DFT results

SevenNet-0 (machine-learned potential) gives WNi2 in Cmcm a volume per atom of 12.4 Å³ per atom. LDA gives monoclinic NbSe2Br2 in C2/m a volume per atom of 24.0 Å³ per atom. In the lab, it shows a volume of 25.58 Å³/atom (293 K, diffraction). AM05 gives orthorhombic PdCd2Au in Fmmm a volume per atom of 17.3 Å³ per atom. mBEEF gives cubic Ba2CaSeO6 in Fm-3m a volume per atom of 14.1 Å³ per atom. r2SCAN+rVV10 gives Sr3BSbN2 in Pm-3m a volume per atom of 22.6 Å³ per atom. r2SCAN predicts that rhombohedral Rb2CdP2O6 in R-3m has a volume per atom of 15.1 Å³ per atom. HSE06 gives tetragonal LaInC in P4/nmm a volume per atom of 24.5 Å³ per atom. r2SCAN gives tetragonal LiAg2TaSe4 in I-4 (-4.5% strain applied along the [100] axis) a volume per atom of 25.8 Å³ per atom. r2SCAN predicts that HfFe6Ge6 in P6/mmm has a volume per atom of 13.8 Å³ per atom. As measured, it has a volume of 13.47 Å³/atom (diffraction). r2SCAN+rVV10 gives triclinic C10H4N2S6 in P-1 a volume per atom of 13.8 Å³ per atom. In the lab, it shows a volume of 14.64 Å³/atom (295 K, diffraction). PBEsol gives orthorhombic AgCuHgGeTe4 in Ama2 a volume per atom of 29.9 Å³ per atom. r2SCAN gives monoclinic SrMnN2 in P2_1/c a volume per atom of 14.4 Å³ per atom. SevenNet-0 (machine-learned potential) predicts that Co2CuSn in Fm-3m has a volume per atom of 13.1 Å³ per atom. r2SCAN gives La3Ni3Zn in Cmcm a volume per atom of 21.0 Å³ per atom. r2SCAN gives CaIr4Zn8 in I4/mmm a volume per atom of 15.7 Å³ per atom. r2SCAN predicts that TmPdGa in Pnma has a volume per atom of 18.8 Å³ per atom.